For bromine, the ionization energy is 1140 kJ/mol. In the gas phase, krypton has an ionization energy of 1351 kJ/mol as a free atom. The ionization energy of the rubidium atom is 403 kJ/mol. The ionization energy of strontium is 549 kJ/mol. The measured ionization energy of yttrium is 600 kJ/mol. The ionization energy of zirconium is 640 kJ/mol. In the gas phase, niobium has an ionization energy of 652 kJ/mol as a free atom. For molybdenum, the ionization energy is 684 kJ/mol. For technetium, the ionization energy is 687 kJ/mol. The measured ionization energy of ruthenium is 710 kJ/mol.